Calculated properties

Within MS0, Ba2SiO4 (Fddd) is found to have a volume per atom of 17.5 Å³ per atom. Experimentally, Ba2SiO4 (Pnma) has a volume of 15.84 Å³/atom (diffraction).